AlAs (F-43m, Z = 4, 298 K) was studied experimentally, and its volume of the conventional unit cell equals 181.3 Å³.
C10H5Cl2NO2 (P-1, 40 atoms per cell, 173 K, diffraction) was studied experimentally, and its volume of the conventional unit cell equals 473 Å³.